{"formula": "TiNbN2", "sg": "P-3m1", "xc": "PET-MAD-S 1.6 (machine-learned potential)", "remark": "without LO-TO splitting", "highest zone-center phonon frequency [cm⁻¹]": 695}
{"formula": "ScBO3", "sg": "C2/c", "xc": "r2SCAN", "remark": "without LO-TO splitting", "highest zone-center phonon frequency [cm⁻¹]": 1247}
{"formula": "YNiSb", "sg": "F-43m", "case": "+2.4% biaxial strain in the (001) plane", "xc": "PBEsol", "remark": "without LO-TO splitting", "highest zone-center phonon frequency [cm⁻¹]": 203}
{"formula": "B2 ZrRh", "xc": "optB88-vdW", "remark": "without LO-TO splitting", "highest zone-center phonon frequency [cm⁻¹]": 154}
{"formula": "KLi3Se2", "sg": "C2/m, monoclinic", "xc": "PBEsol", "remark": "without LO-TO splitting", "highest zone-center phonon frequency [cm⁻¹]": 498}
{"formula": "WRe", "sg": "Pm-3m, cubic", "xc": "PBEsol", "remark": "without LO-TO splitting", "highest zone-center phonon frequency [cm⁻¹]": 93}
{"formula": "marcasite FeS2", "sg": "Pnnm", "case": "+1.5% uniaxial strain along [001]", "measured": "unstrained FeS2 (Pnnm): highest zone-centre phonon = 455 cm⁻¹ (Raman scattering)", "xc": "PBEsol", "remark": "without LO-TO splitting", "highest zone-center phonon frequency [cm⁻¹]": 479}
{"formula": "B1 lead sulfide", "measured": "highest zone-centre phonon = 65.04 cm⁻¹ (300 K, zone-centre TO phonon)", "xc": "PBEsol", "remark": "without LO-TO splitting", "highest zone-center phonon frequency [cm⁻¹]": 75}